DFT results

According to DFT (PBEsol), monoclinic TiMo2CN2 (Cm, No. 8) has a calculated bandgap energy of 0.00 eV. At the GW (G₀W₀@PBEsol) level, monoclinic Ge2H12B2N2 (P21/c, No. 14) shows a calculated bandgap energy of 6.15 eV. According to hybrid DFT (HSE06), monoclinic Mg3Ga2Cl8 (C2/m, No. 12) has a calculated bandgap energy of 4.93 eV. At the DFT (PBEsol) level, trigonal Ta3W2Ru (P3m1, No. 156) shows a calculated bandgap energy of 0.00 eV. According to HISS, monoclinic Ra4S3O (C2/m, No. 12) has a calculated bandgap energy of 3.40 eV. In experiments on SrHfO3 (cubic perovskite, Pm-3m), the band gap is 6.1 eV. According to hybrid DFT (HSE06), SrHfO3 (R-3c) has a calculated bandgap energy of 5.77 eV. According to DFT (r2SCAN), orthorhombic PbEr2S4 (Pnma, No. 62) (remark: 4f levels left out) has a calculated bandgap energy of 2.68 eV. According to an optimally tuned hybrid with spin-orbit coupling, orthorhombic Sr2SnSe4 (Ama2, No. 40) has a calculated bandgap energy of 3.38 eV. At the r²SCAN+rVV10 level, CaAu3B (P4mm) shows a calculated bandgap energy of 0.00 eV. Experimentally, unstrained V3B2 (P4/mbm) has a band gap of 0 eV (metallic, no gap). At the DFT-LDA level, tetragonal V3B2 (P4/mbm, No. 127) ((001)-plane biaxial strain: -0.8%) shows a calculated bandgap energy of 0.00 eV. According to DFT (r2SCAN), tetragonal Hf2MoPd (P4/mmm, No. 123) has a calculated bandgap energy of 0.00 eV. According to hybrid DFT (HSE06), TiSbPoO6 (P312) has a calculated bandgap energy of 0.42 eV. According to hybrid DFT (HSE06), LuTa7O19 (P-6c2) has a calculated bandgap energy of 4.85 eV. At the DFT (PBEsol) level, monoclinic Rb3LaCl6 (010) (C2/m, No. 12) (12.0 Å thick film) shows a calculated bandgap energy of 4.34 eV. According to hybrid DFT (HSE06), monoclinic Ag2PtBr8 (C2/m, No. 12) has a calculated bandgap energy of 1.88 eV. At the revTPSS level, SnSi3Te8 (C2) shows a calculated bandgap energy of 0.98 eV. According to DFT (r2SCAN), orthorhombic AgSnTeS4 (Imma, No. 74) has a calculated bandgap energy of 0.00 eV. At the r²SCAN+rVV10 level, monoclinic CsNaWS4 (P21/m, No. 11) shows a calculated bandgap energy of 2.07 eV. According to hybrid DFT (HSE06), rhombohedral GaAl3BAs5 (R3m, No. 160) ((0001)-plane biaxial strain: +0.75%) has a calculated bandgap energy of 0.91 eV. At the hybrid DFT (HSE06) level, orthorhombic Sr3LaAl3TaO12 (Amm2, No. 38) shows a calculated bandgap energy of 0.00 eV. At the hybrid DFT (HSE06) level, GeSi2C3 (Cm) (+2% biaxial strain in the (001) plane, other dimensions held) shows a calculated bandgap energy of 1.26 eV. At the hybrid DFT (HSE06) level, LiPuBi (P63/mmc) shows a calculated bandgap energy of 0.00 eV. Measurements on In0.5Al0.5P (zincblende random alloy, F-43m) find a smallest direct gap of 2.6 eV (film, low-temperature optical absorption). According to evGW0@PBEsol, tetragonal InAlP2 (P-4m2, No. 115) ((001)-plane biaxial strain: +1%) has a calculated bandgap energy of 2.29 eV. At the hybrid DFT (HSE06) level, triclinic C16H16N2O2 (P-1, No. 2) shows a calculated bandgap energy of 3.41 eV. According to hybrid DFT (HSE06), BaV3NS4 (P21) has a calculated bandgap energy of 0.89 eV. At the r²SCAN+U level, Sr3FeMoO7 (I4mm) shows a calculated bandgap energy of 1.06 eV. At the r²SCAN+U level, rhombohedral Sc2AlMoO6 (R3, No. 146) shows a calculated bandgap energy of 3.16 eV. At the hybrid DFT (HSE06) level, rhombohedral Li2MgSnBr6 (R3, No. 146) shows a calculated bandgap energy of 3.95 eV. According to hybrid DFT (HSE06), KTP-type RbSnO(AsO4) has a calculated bandgap energy of 4.21 eV. According to HSE06+D3, triclinic C18H4F4N4S4 (P-1, No. 2) has a calculated bandgap energy of 2.01 eV. In the lab, Ga2Te5 (I4/m) shows a smallest direct gap of 1.36 eV (film, optical absorption corrected for scattering). According to hybrid DFT (HSE06), tetragonal Ga2Te5 (I4/m, No. 87) has a calculated bandgap energy of 1.51 eV. At the hybrid DFT (HSE06) level, CeErTe3 (Cmcm) (remark: 4f levels left out) shows a calculated bandgap energy of 0.48 eV.